Simulation summary

Calculations on tetragonal Y₃RuNi₂ in P4/mmm, No. 123 with PBEsol yield a lowest optical phonon at the zone centre (negative if imaginary) of 67.84 cm⁻¹. With HSE06, we obtain for monoclinic MgP₂ in C2/c, No. 15 a calculated band gap of 1.42 eV. With r2SCAN with HSE06 band edges, we obtain for F on O's site in KBePO4 in Pna21 (site 4a at 0.01 0.59 0.01) a zero phonon line (hole capture at charge -1) of 4.08 eV, a relaxation energy (hole capture at charge -1) of 1.68 eV, a mean phonon energy (hole capture at charge -1) of 84 meV, a lower bound on the Huang Rhys factor (hole capture at charge -1) of 19.9, a classical barrier to nonradiative capture (hole capture at charge -1) of 0.86 eV and an emission peak if radiative (hole capture at charge -1) of 2.40 eV. Calculations on triclinic Cu₁₃Ga₂ (113̄) in P1̄, No. 2 with r2SCAN yield a work function of 4.82 eV. With r2SCAN+rVV10 with HSE06 band edges, we obtain for a F(Se) center in monoclinic CuGaTeSe in Cc, No. 9 (at the defect's most favorable μ limit) a formation energy with Fermi level at valence band top (charge +1) of 1.41 eV and a formation energy with Fermi level at valence band top (charge -1) of 2.60 eV. With HSE06, we obtain for an In(Si) center in amorphous silicon-oxygen (33.3 at.% Si and 66.7 at.% O) (remark: this method missed its lab check; a learned potential made the glass; HSE06 spreads holes too much in silica) a standard deviation over sites of the vertical level above valence band (charge 0 to -1) of 0.31 eV, a standard deviation over sites of the vertical level above valence band (charge -1 to 0) of 0.06 eV and a standard deviation over sites of the vertical level above valence band (charge -2 to -1) of 0.79 eV. Calculations on P3221 SiO2(10-10) on Fm-3m NiSi2(110) with r2SCAN+rVV10 (remark: this method missed its lab check) yield a static permittivity of the film's bulk crystal along the normal of 4.51 and an electronic permittivity of the film's bulk crystal along the normal of 2.43. Calculations on rhombohedral Sc₄Pt₃ in R3̄, No. 148 with r2SCAN yield an interband ε2 (3 eV) of 9.1 and an interband ε2 (5 eV) of 9.9. Calculations on Pnma LaAsTe(100) on F-43m SiGe(110) with r2SCAN+rVV10 with HSE06 band edges yield a conduction offset (film less substrate) of -0.56 eV. Calculations on tetragonal ScTiSb in I4/mmm, No. 139 with r2SCAN yield a states at the Fermi level of 0.67 per eV per atom. With r2SCAN+rVV10, we obtain for I4/mmm Pt2Si(101) on I4/m Ga2Te5(100) (remark: this method failed a lab check: work of separation) a work of separation of 1.07 J/m². With HSE06, we obtain for Mo₂GaC MAX phase in P6₃/mmc, No. 194 a volume of 13.1 Å³ per atom. Calculations on orthorhombic In₃Al₂As₂Bi₃ in Imm2, No. 44 with PBEsol yield a bulk modulus of 46 GPa. Calculations on trigonal CsNiRuCl₆ in P312, No. 149 with r2SCAN+U+rVV10 yield an energy above hull of 58 meV/atom and a density of 3.26 g/cm³. With r2SCAN, we obtain for rhombohedral In₄SrAs₂ in R3̄m, No. 166 (using the Li₄SrAs₂ cell parameters) a density of states within about 0.2 eV of the Fermi level of 0.573 states/eV per atom. With r2SCAN + SOC, we obtain for Sr6N2Te3 in I4/mmm (remark: The undoped crystal's own electrons and holes change the coefficient by 10 μV/K or more up to 10¹⁸ per cm³ at 900 K, and the second set's often at heavier doping and lower temperature too. Those values hang on the gap, and on giving electrons and holes the same relaxation time. r2SCAN usually makes a gap too narrow. HSE06 gives these bands a gap of 1.59 eV) a undoped conductivity over relaxation time (a, 600 K) of 0.00039 ×10¹⁸ per Ω m s, a undoped conductivity over relaxation time (a, 900 K) of 0.023 ×10¹⁸ per Ω m s, a undoped conductivity over relaxation time (c, 600 K) of 7.2e-05 ×10¹⁸ per Ω m s and a undoped conductivity over relaxation time (c, 900 K) of 0.0031 ×10¹⁸ per Ω m s. Calculations on a Mg(Cu) center in tetragonal Cu₆NbVTe₈ in P4̄2m, No. 111 (Wyckoff 2f, x = 0.5, y = 0, z = 0.5) with r2SCAN+rVV10 with HSE06 band edges yield a unpaired electrons (charge +1) of 0.00, a unpaired electrons (charge 0) of 1 and a unpaired electrons (charge -1) of 2. Calculations on In5AlN3As3 in P3m1 with PBEsol yield a volume of 20.4 Å³ per atom. Calculations on SrLaAlGeN4 in I-4 with an estimate of Ce³⁺'s light (PBEsol ΔSCF and a learned potential's force constants) yield an estimated Stokes shift of Ce³⁺ of 0.18 eV and an estimated width of each of Ce³⁺'s two emission bands at 300 K of 171 meV. With HSE06 + SOC, we obtain for n-type carriers in rhombohedral Zn₃InAlO₆ in R3m, No. 160 a Seebeck coefficient at 600 K (doping 1e+18 per cm³) of -431 μV/K, a Seebeck coefficient at 600 K (doping 1e+19 per cm³) of -239 μV/K and a Seebeck coefficient at 600 K (doping 1e+20 per cm³) of -83 μV/K. With r2SCAN, we obtain for hexagonal Ba₅Ru₂O₉Br₂ in P6₃/mmc, No. 194 a bulk modulus of 51 GPa. With r2SCAN, we obtain for tetragonal Sr₂Rh₃PtSb₄ in P4̄m2, No. 115 a mean Bader basin volume (Sr) of 18.7 Å³, a mean Bader basin volume (Rh) of 22.2 Å³, a mean Bader basin volume (Pt) of 24.8 Å³ and a mean Bader basin volume (Sb) of 23.8 Å³. Calculations on Hf(HPO4)2·H2O in P21/c with r2SCAN+rVV10 yield an elastic constant (C11) of 78.2 GPa, an elastic constant (C12) of -15.3 GPa, an elastic constant (C13) of 16.1 GPa, an elastic constant (C22) of 70.7 GPa, an elastic constant (C23) of 14.3 GPa and an elastic constant (C33) of 37.7 GPa. Calculations on tetragonal Cu₄Zn₃ in I4/mmm, No. 139 with r2SCAN yield a volume of 12.4 Å³ per atom.